Computed values

compound  space group  case  expt.  functional  remark  result
film of NbPd₃ on InAlAs₂(110)  -  -  -  r²SCAN with HSE06 band edges  this method failed its lab check  n-type Schottky barrier 0.41 eV; p-type Schottky barrier 0.95 eV
Ba3Mn2V4O14F2  C2/m  -  -  r²SCAN+U  -  electron effective mass m_n* (density of states) 7.0 mₑ; effective density of states for electrons at room temperature 4.7e+20 cm^-3; separation between the lowest conduction band and the next one of the same spin 0.00 eV; hole density-of-states effective mass 19 mₑ; valence-band effective DOS at room temperature 2.1e+21 cm^-3; separation of the two highest valence bands in the VBM spin channel 0.00 eV
strontium manganese iron oxide Sr₅MnFe₄O₁₀  Fmmm, orthorhombic  -  -  r²SCAN+U  -  magnetic moment per atom 0.20 Bohr magnetons per atom
ordered ZnS₀.₂₅Te₀.₇₅  R3m, rhombohedral  -  -  r2SCAN  -  lowest optical phonon frequency at Γ (imaginary shown as negative) 36.42 cm⁻¹
zirconium titanium carbide ZrTi₂C₂  R3̄m, rhombohedral  (011̄2) surface plane, outermost layer Ti, subsurface C  -  r2SCAN  -  surface relaxation Δz of the outer Ti atoms (relative to the slab center, outward positive) -0.39 Å
strontium scandium tantalum sulfide Sr₂ScTaS₆  P2₁/c, monoclinic  -  -  HSE06 + SOC  -  intrinsic electrical conductivity in the most conductive direction divided by the relaxation time at 900 K 0.00045 ×10¹⁸ per Ω m s; undoped electrical conductivity over relaxation time along the second principal axis at 900 K 0.00035 ×10¹⁸ per Ω m s; σ/τ (no doping, third principal direction, T = 900 K) 0.00032 ×10¹⁸ per Ω m s
BaAl₂Se₂S₂  Cccm, orthorhombic  for T = 300 K  -  r²SCAN+rVV10  -  κ_lat 2.7 W m-1 K-1; phonon thermal conductivity of the isotopically pure crystal 2.8 W m-1 K-1; polycrystalline lattice thermal conductivity (100 nm grain size) 1.9 W m-1 K-1; lattice component of thermal diffusivity 2.0 mm²/s; C_V 1.37 MJ/(m³ K); heat-capacity-weighted relative anharmonic linewidth (% of phonon frequency) 1.7
O3-sodium nickel dioxide  R3̄m, rhombohedral  -  NaNiO2 (C2/m): volume = 9.98 Å³/atom (diffraction)  CHGNet 0.3.0 (machine-learned potential)  -  average volume per atom 10.3 Å3/atom
ordered CdSe₀.₅S₀.₅  P4̄m2, tetragonal  -  -  r2SCAN  -  average volume per atom 27.1 Å3/atom
Ta-Nb-W compound Ta₃NbW  C2/m, monoclinic  -  -  r2SCAN  -  bulk modulus 216 GPa
barium gold silicide Ba₂AuSi  R3m, rhombohedral  -  -  HSE06  doubtful: it includes the strain energy of another functional's geometry  E_form -0.54 eV per atom
magnesium zirconium germanide MgZr₂Ge₂  P4/mbm, tetragonal  -  -  r2SCAN  -  per-atom electron population of the occupied Zr(4d) states 3.3; barycentre of the filled part of the Zr 4d band referenced to the Fermi energy -2.13 eV; per-atom electron population of the occupied Ge(4s) states 1.4; barycentre of the filled part of the Ge 4s band referenced to the Fermi energy -9.10 eV; per-atom electron population of the occupied Ge(4p) states 3.2; barycentre of the filled part of the Ge 4p band referenced to the Fermi energy -3.04 eV